* Pb2(C2O4)Br2 in C2/m: r2SCAN + SOC spin splitting ΔE_VB 0.00 meV, valence-band spin-splitting coefficient α 0.00 eV Å, SOC-induced conduction-band spin splitting 0.00 meV, SOC-induced spin-splitting parameter α (conduction band) 0.00 eV Å
* YMn2Ga5 in I4/mmm: DFT (r2SCAN) shear modulus μ 60.0 GPa, modulus of elasticity in tension 145 GPa, Poisson ratio (ν) 0.21, density ρ 6.81 g/cm^3, hydrostatic bulk modulus 82.6 GPa, universal anisotropy index A^U 0.08
* YScS3 in Pnma, (121) surface, top layer S, then 2 S, from the bulk band edges: hybrid DFT (HSE06) surface ionization potential 6.52 eV
* CsNb2W6O24(NO2) in R3: r2SCAN+U E_f -2.16 eV/atom
* Sr3Ge2O7 in I4/mmm: r2SCAN+rVV10 calculated band gap E_g 2.41 eV
* Sn3(PO4)2 in P21/c: DFT (r2SCAN) average Bader volume of Sn 27.4 Å³, average Bader volume of P 2.8 Å³, average Bader volume of O 16.3 Å³
* NaBi3O2(PO4)2 in P1: DFT (r2SCAN) E_above_hull 0.0 meV atom⁻¹, cohesive energy 4.68 eV/atom, density ρ 6.42 g/cm^3, ΔE_f with SOC -1.893 eV/atom
* Ba3Pb2(BO3)3Br in C2221: DFT (r2SCAN) bulk modulus B 52 GPa
* GaMoO3 in C2/c, at 600 K: r2SCAN+U size of cubic forces relative to harmonic forces in per cent for classical thermal motion 23, percentage contribution of four-phonon processes to the scattering of heat-carrying phonons 18, percent of lattice heat conduction due to interband phonon tunneling 9
* Zn4Sn2SeS3Cl8 in Pm: r2SCAN+rVV10 with independent particles and HSE06's gap, at 589 nm birefringence at 589 nm (if below the direct band gap) 0.140, refractive index n at 589 nm (below the direct band gap) 2.20
* KCe2I6 in P-31m: r2SCAN+U m_e* (DOS) 11 mₑ, 300 K effective density of conduction-band states N_C 8.8e+20 cm⁻³, energy difference from the first conduction band to the next with the same spin 0.00 eV, density-of-states mass m_d* for holes 15 mₑ, VB effective density of states at room temperature 1.5e+21 cm⁻³, ΔE to next VB (same spin) 0.00 eV
* Li2Pr2Cu15 in R-3m: r2SCAN, for the best-conducting or the mean polarisation (remark: above a zero of ε1 at 7.94 eV that is too damped to count) energy of the lowest-lying plasmon mode for the most conducting or the mean polarization 9.85 eV
* Pt(001) on Sn-ended CaSnO3(010) (orthorhombic perovskite structure): r2SCAN+rVV10 with HSE06 band edges n-type Schottky barrier height 2.01 eV
* amorphous (In2O3)0.72(Ga2O3)0.28: DFT (r2SCAN) (remark: a learned potential made the glass) zero-frequency dielectric constant 14.969
* Ti3ZnN in Pm-3m: DFT (r2SCAN) average QTAIM charge of Ti 1.22 e, average QTAIM charge of Zn -1.56 e, average QTAIM charge of N -2.10 e
* Ga8O5(BO4)(BO3)3 in Cm: DFT (r2SCAN) magnetic moment per atom 0.00 Bohr magnetons per atom
* CdPdF6 in R-3, Ag_Cd defect, in the growth that favours it most: r2SCAN with HSE06 band edges defect formation energy ΔH_D,q (q = 0, E_F = E_V) 0.03 eV, defect formation energy ΔH_D,q (q = -1, E_F = E_V) 2.70 eV
* VNi2 in Cmcm: v2-sregTM calculated band gap E_g 0.00 eV
* tricalcium tellurate (Ca3TeO6) in P21/c: r2SCAN+rVV10 shear modulus μ 70 GPa, modulus of elasticity in tension 179 GPa
* scheelite-type calcium molybdenum oxide, +1% biaxial strain in the (110) plane, other dimensions held: hybrid DFT (HSE06) (remark: without LO-TO splitting) highest-frequency Γ mode without LO–TO splitting 923 1/cm; vs observed: unstrained CaMoO4 (I41/a): highest zone-centre phonon = 879 cm⁻¹ (spontaneous Raman)
* cubic lithium sulfide (110)/tetragonal Ba2ZrO4(001) junction, fit 2: r2SCAN+rVV10 work of separation per unit area 0.790 J/m^2, shortest distance across the interface 1.80 Å, interface dipole potential step ΔV 1.69 eV
* La6Ge3S14 in P3: DFT (r2SCAN) shear modulus μ 31.1 GPa, modulus of elasticity in tension 80.2 GPa, Poisson ratio (ν) 0.29, density ρ 4.51 g/cm^3, hydrostatic bulk modulus 64.0 GPa, universal anisotropy index A^U 0.10; vs observed: La6Ge3S14 (Dy6Ge2.5S14 type, P63): density = 4.6 g/cm³ (X-ray density)
* TiZrCN in R3m: DFT (r2SCAN) electrical resistivity at 300 K 15.7 micro-ohm cm
* PdBrF in R-3m: r2SCAN+rVV10 atomic volume 21.3 A^3/atom